First-principles data

[DFT (r2SCAN)] hexagonal IrB [P63/mmc, #194]: volume = 10.4 Å³/atom
[r²SCAN+rVV10] orthorhombic Mg6Sb2Te3 [Imm2, #44]: volume = 31.9 Å³/atom
[HSEsol] CdTiO3 [Pna21]: volume = 10.7 Å³/atom [measured: volume 11.03 Å³/atom (diffraction)]
[DFT (r2SCAN)] trigonal KYS2 [P-3m1, #164]: volume = 26.3 Å³/atom [measured: KYS2 (R-3m): volume 25.54 Å³/atom (293 K, diffraction)]
[WC] trigonal CaMg2PAs [P3m1, #156]: volume = 22.1 Å³/atom
[hybrid DFT (HSE06)] tetragonal SrAl2S4 [I422, #97], +1.6% (110) biaxial strain: volume = 24.2 Å³/atom
[PET-OMat-S (machine-learned potential)] tetragonal Sc2OsAu [P4/mmm, #123]: volume = 18.2 Å³/atom
[DFT (PBEsol)] tetragonal Mo2Ru [I4/mmm, #139]: volume = 14.8 Å³/atom
[r²SCAN+rVV10] monoclinic Ba2Sb2O2Se3 [C2/m, #12]: volume = 25.7 Å³/atom
[DFT (r2SCAN)] A15 Ta3Au [Pm-3n, #223], uniaxial [110] strain of +2.4%: volume = 17.8 Å³/atom [measured: unstrained Ta3Au (Pm-3n): volume 17.78 Å³/atom (diffraction)]
[rVV10] triclinic C8H21NO4S [P-1, #2]: volume = 8.0 Å³/atom [measured: volume 8.43 Å³/atom (295 K, diffraction)]
[HSE06+D3] beta-HgS [F-43m]: volume = 24.9 Å³/atom [measured: volume 25.05 Å³/atom (diffraction)]
[DFT (r2SCAN)] tetragonal Nb2Ir2GaSb [I-42d, #122]: volume = 19.0 Å³/atom
[DFT (PBEsol)] monoclinic Rh3Cu7 [Cm, #8]: volume = 12.1 Å³/atom
[MACE-MPA-0 (machine-learned potential)] monoclinic CsLiMgO2 [C2/m, #12]: volume = 16.1 Å³/atom
[r²SCAN+rVV10] orthorhombic Cu2RuTe3 [Pmn21, #31], ISPIN = 1: volume = 20.5 Å³/atom
[DFT (r2SCAN)] orthorhombic Ti6Sn5: volume = 19.6 Å³/atom [measured: volume 20.18 Å³/atom (diffraction)]
[DFT (r2SCAN)] RuIr2Zn [P4/mmm]: volume = 13.8 Å³/atom
[PET-OMat-S (machine-learned potential)] trigonal Cs3F2Br [P-3m1, #164]: volume = 34.6 Å³/atom
[DFT (r2SCAN)] Cu3Sb [P63/mmc]: volume = 14.6 Å³/atom
[DFT (r2SCAN)] tetragonal Mn2FeGe [P4/mmm, #123]: volume = 13.1 Å³/atom
[DFT (r2SCAN)] rhombohedral ordered Mg0.5Zn0.5O [R3m, #160], at 2.5 GPa: volume = 11.6 Å³/atom
[r²SCAN+U+rVV10] W5Re2O22 [Cmc21]: volume = 13.5 Å³/atom
[DFT (r2SCAN)] Ag3Ga4 [P-1]: volume = 17.5 Å³/atom